Calculated properties

compound & symmetry & case & method & remark & result & lab value \\
\hline
CsHgAlTe3 & C2/c & (001) surface & DFT-r2SCAN & - & surface energy 0.16 J/m² & - \\
orthorhombic La$_{6}$GaAl$_{2}$ intermetallic & #71 & - & DFT-r2SCAN & - & real part of the dielectric constant at a wavelength of 633 nm -7.3; imaginary permittivity ε″ at 633 nm 23 & - \\
monoclinic C$_{2}$H$_{12}$FFeN$_{6}$O$_{8}$S$_{2}$ & #15 & - & DFT-HSE06 & - & calculated E$_{g}$ 3.27 eV & - \\
P4/nmm Ta2Se(001) on I4/mmm La2O2Te(101) & - & - & r²SCAN+rVV10 & - & shortest distance across the interface 3.16 Å; interface dipole 0.932 eV & - \\
Sr2AuZn & Amm2 & - & DFT-r2SCAN & - & D(E$_{F}$) with spin-orbit interaction 0.57 per eV per atom & - \\
monoclinic nickel palladium boride (NiPd$_{8}$B) & #12 & - & DFT-PBEsol & the magnetic order is undecided & magnetization M 0.00 Bohr magnetons per atom & - \\
LuY3O6 & C2 & at 600 K & DFT-r2SCAN & - & third-order anharmonic force in classically sampled thermal configurations as a percent of the harmonic force 20; percentage contribution of four-phonon processes to the scattering of heat-carrying phonons 4; 100 × κ$_{C}$/(κ$_{P}$ + κ$_{C}$) 16 & - \\
hexagonal ordered Ge$_{0.25}$Si$_{0.75}$ & #187 & - & PET-OMAD-S (machine-learned potential) & - & mean atomic volume 20.6 A^3/atom & - \\
orthorhombic zinc scandium indium selenide (ZnScInSe$_{3}$) & #63 & - & r²SCAN+rVV10 & - & 3d-projected electron count per Zn site in the occupied bands 10; DOS-weighted average of E − E$_{VBM}$ over occupied Zn 3d states -7.35 eV; 3d-projected electron count per Sc site in the occupied bands 1.7; 5s-projected electron count per In site in the occupied bands 1.9; DOS-weighted average of E − E$_{VBM}$ over occupied In 5s states -3.23 eV; 5p-projected electron count per In site in the occupied bands 1.0 & - \\
monoclinic silver manganese vanadium oxide (AgMnV$_{2}$O$_{7}$) & #5 & - & r²SCAN+U and HSE06 & - & elastic constant C$_{11}$ 140 GPa; elastic constant C$_{12}$ 59.3 GPa; elastic constant C$_{13}$ 78.8 GPa; elastic constant C$_{22}$ 94.0 GPa; elastic constant C$_{23}$ 84.9 GPa; elastic constant C$_{33}$ 168 GPa & - \\
cubic platinum disulfide & #227 & temperature: 300 & DFT-r2SCAN & - & lattice thermal conductivity along the most conductive direction at 300 K (BTE, r2SCAN) 41.51 W/m-K; average lattice thermal conductivity κ$_{L}$ at 300 K without isotope scattering (Boltzmann transport equation, r2SCAN) 42.33 W/m-K; τ$_{4ph}$⁻¹/τ$_{tot}$⁻¹ for heat-carrying modes (r2SCAN-BTE, T = 300 K) 4.4 %; cutoff MFP giving half of the total lattice thermal conductivity at 300 K by the BTE with the r2SCAN meta-GGA 357.6 nm; κ$_{ph}$,a (300 K, r2SCAN BTE) 41.51 W/m-K; phonon thermal conductivity along b at 300 K from r²SCAN Boltzmann transport calculations 41.51 W/m-K & PtS2 (P-3m1): thermal conductivity 85.6 W/(m K) (film, 4 nm, in the basal plane, 295 K, optothermal Raman) \\
Sr2Ca2Bi2O & I4/mmm & at 300 K & r²SCAN+rVV10 & - & κ$_{L}$ along a in a single 100 nm grain 2.8 W/m-K; lattice thermal conductivity along the b axis within a single 100 nm grain 2.8 W/m-K; lattice thermal conductivity along the c axis within a single 100 nm grain 0.76 W/m-K & - \\
tetragonal iridium oxide & #136 & - & rSCAN & - & density of states N(E) averaged over approximately E$_{F}$ ± 0.2 eV 0.490 states/eV per atom & - \\
monoclinic lanthanum copper silicide (La$_{3}$Cu$_{2}$Si$_{4}$) & #12 & - & DFT-r2SCAN & - & 3p-projected electron count per Si site in the occupied bands 3.1; occupied Si 3p band center relative to the Fermi level -2.67 eV & - \\
orthorhombic TiPdPt$_{4}$ intermetallic & #65 & - & DFT-r2SCAN & - & magnitude of e²qQ/h at the Pd site 118 MHz; highest Pd NQR frequency 34.8 MHz & - \\
monoclinic strontium gallium antimonide (Sr$_{3}$Ga$_{2}$Sb$_{4}$) & #15 & at 300 K & r²SCAN+rVV10 & - & κ$_{L}$ along a in a single 100 nm grain 0.96 W/m-K; lattice thermal conductivity along the b axis within a single 100 nm grain 1.1 W/m-K; lattice thermal conductivity along the c axis within a single 100 nm grain 0.85 W/m-K & - \\
PbUHfS6 & P-31c & - & r²SCAN+rVV10 & - & mean atomic volume 25.4 A^3/atom & - \\
tetragonal Rb$_{2}$ReFCl$_{5}$ & #107 & neutral point defect Vac$_{\mathrm{F}}$, 36-atom cell, from the pure elements & r²SCAN+rVV10 & doubtful: it includes the strain energy of another functional's geometry & defect formation enthalpy ΔH$_{f}$ 4.67 eV & - \\
Pd2PtBi2Sb & P63/mmc & - & r²SCAN+rVV10 & - & bulk modulus 116 GPa & - \\
hexagonal lanthanum palladium arsenide (LaPdAs) & #194 & electrons & HSE06+SOC & - & Seebeck coefficient at 600 K and a carrier concentration of 1e+20 cm⁻³ -16 μV/K; Seebeck coefficient at 600 K and a carrier concentration of 1e+21 cm⁻³ -73 μV/K & - \\
orthorhombic yttrium cobalt germanide (Y$_{2}$CoGe$_{4}$) & #38 & - & DFT-r2SCAN & metallic, and in good metals electrons carry most of the heat & bulk-to-shear modulus ratio 1.66; P-wave velocity V$_{P}$ 5.04 km/s; shear-wave speed c$_{s}$ 2.92 km/s; v$_{m}$ 3.24 km/s; θ$_{D}$ 360 K; κ$_{L}$,min 0.84 W/m-K & - \\
ZnHfMoO6 & P-421m & - & DFT-r2SCAN & - & calculated minimum direct band gap 2.30 eV & - \\
CrP2O8 & C2/c & at 300 K & DFT-r2SCAN & - & κ$_{L}$ along a in a single 100 nm grain 6.9 W/m-K; lattice thermal conductivity along the b axis within a single 100 nm grain 4.7 W/m-K; lattice thermal conductivity along the c axis within a single 100 nm grain 2.9 W/m-K & - \\
rhombohedral K$_{2}$VTe$_{3}$O$_{12}$ & #166 & - & DFT-r2SCAN & - & average partial charge on potassium by Bader partitioning 0.92 e; average partial charge on vanadium by Bader partitioning 2.28 e; average partial charge on tellurium by Bader partitioning 3.48 e; average partial charge on oxygen by Bader partitioning -1.21 e & - \\